Formula	Symmetry	Case	experiment	Theory	Remark	Calculated band gap [eV]
WMoS3Se	P3m1, no. 156	-	-	hybrid DFT (HSE06)	-	1.2
LiCa2ScO4	C2, no. 5	-	-	DFT (r2SCAN)	-	3.5
NaHCl2	P63/mmc	-	-	rev-vdW-DF2	-	4.9
SrMoN2	P63/mmc, no. 194	-	-	DFT-PBE	-	0.0
AlSb	-	+4.5% biaxial strain in the (001) plane, other dimensions held	unstrained AlSb (F-43m): band gap = 1.62 eV (300 K)	GW (G0W0 from LDA)	-	1.1
AcBe2F7	R-3	-	-	hybrid DFT (HSE06)	-	9.9
CaTiBr6	R3, no. 146	-	-	hybrid DFT (HSE06)	-	2.6
Ca2ScSbO6	P21/c, no. 14	-	-	DFT (r2SCAN)	-	4.6
rhombohedral BiI3	R-3, no. 148	-	band gap = 1.73 eV (hexagonal, 298 K)	DFT (r2SCAN)	-	2.8
GaScIn2N4	R-3m, no. 166	-	-	DFT (LDA)	-	1.2
K2ZrO3	Cmcm	-	-	hybrid DFT (HSE06)	-	5.1
CsRbAgIBr2	Pnma, no. 62	-	-	HSEsol	-	3.8
Zn3SSeTe	P3m1	+1.5% biaxial strain in the (0001) plane, other dimensions held	-	DFT-PBE	-	0.3
GaN (10-10) surface	-	8.4 Å film	bulk GaN (wurtzite, P63mc): band gap = 3.4 eV (at Γ)	HSE06@PBE	-	2.6
ordered Al0.25In0.75P	P-43m, no. 215	-	Al0.25In0.75P (alloy, P63mc): band gap = 2.05 eV (nanostructure, 300 K, cathodoluminescence)	GW (G0W0 from PBEsol)	-	1.8
CsBi2Br7	P-1	-	-	HSEsol	-	3.7
La3Au3Bi4	I-43d, no. 220	-	-	hybrid DFT (HSE06)	-	0.8
KAlS2	C2/c, no. 15	-	-	HSEsol	-	4.5
NiAs-type TiSb	-	+1% uniaxial strain along [0001]	-	DFT-PBEsol	-	0.0
BiSb3S2Te4 (0 1 0) surface	Cm, no. 8	6.3 Å film	-	DFT-PBE	doubtful: the cells may differ in a second way, such as a distortion that only some of them made, so their differences needn't come from the stated change	0.2
zinc-blende GaAs	F-43m	-	band gap = 1.43 eV (sphalerite, at Γ)	hybrid DFT (HSE06)	-	1.4
AlB4O6N	P63mc	-	-	DD-r²SCANH	-	11.6
InP	-	+1% uniaxial strain along [111]	InP (F-43m): band gap = 1.3 eV (p-type)	hybrid DFT (HSE06)	-	1.2
Li3TlCl6	P-31c, no. 163	-	-	r²SCAN+rVV10	-	2.9